DFT results

r2SCAN+U+rVV10 predicts that Cs3TiCl6 in C2/c has a C44 of 9.6 GPa, a C55 of 8.8 GPa, a C66 of 8.2 GPa, a C15 of 0.2 GPa, a C25 of 0.5 GPa and a C35 of 1.6 GPa.

r2SCAN+rVV10 gives a-HfO2-Ta2O5-SiO2 (37.1 mol% SiO2 and 19.8 mol% Ta2O5, balance HfO2) (remark: a learned potential made the glass) a mass density ρ_m of 6.42 g/cm3.

DFT-PBEsol predicts that Cs3Rb2LiSb2 in R-3m has an average electron effective mass of 0.16 m_e.

r2SCAN+U+rVV10 gives Tl3MnIn3Cl8 in R-3m a N_v at 300 K of 1.4e+19 cm⁻³, an energy separation to the next valence band of the same spin of 0.00 eV and an energy spacing ΔE between the α- and β-spin valence-band tops of 0.13 eV.

DFT (r2SCAN) predicts that In2Sn7 in P-31m has an In-site V_zz of 0.83 ×10²¹ V/m², a quadrupole asymmetry parameter for indium of 0.00, an In quadrupolar coupling constant C_Q (absolute value) of 15.5 MHz and a highest nuclear quadrupole resonance frequency of indium of 2.58 MHz.

r2SCAN+rVV10 predicts that Fd-3m ZnGa2O4(110) on Fd-3m Ge(110), fit 2 has a work per unit area to separate the interface into two free surfaces of 1.41 J/m^2, a minimum distance across the interface d_min of 1.86 Å and a dipole potential step across the interface of -0.618 eV.

hybrid DFT (HSE06) gives Mn5VO12 in C2/m a maximum absolute local magnetic moment on Mn (atomic-sphere integration) of 2.71 μB and a maximum absolute local magnetic moment on V (atomic-sphere integration) of 0.81 μB.

hybrid DFT (HSE06) predicts that a neutral Co vacancy in Ti3WCo2 in P4/mmm (24-atom supercell, referenced to the pure elements) (remark: doubtful: it includes the strain energy of another functional's geometry) has an E_form of 1.31 eV.

OFR2 predicts that Hf2Ge in I4/mcm has an electronic DOS in a window of about ±0.2 eV centered on the Fermi energy of 0.362 states/eV per atom.

r2SCAN+rVV10 gives Rb2TcIBr5 in I4mm a ⟨V_Bader⟩(Rb) of 28.7 Å³, a ⟨V_Bader⟩(Tc) of 14.1 Å³, a ⟨V_Bader⟩(I) of 42.7 Å³ and a ⟨V_Bader⟩(Br) of 36.4 Å³.

DFT (r2SCAN) predicts that Sc6CoGa2 in P-62m has a D(E_F) of 0.54 per eV per atom.

In the lab, Ti (P63/mmc) shows a volume of 17.66 Å³/atom (diffraction). PET-MAD-S 1.6 (machine-learned potential) predicts that α-Ti has an atomic volume of 17.4 Å^3/atom.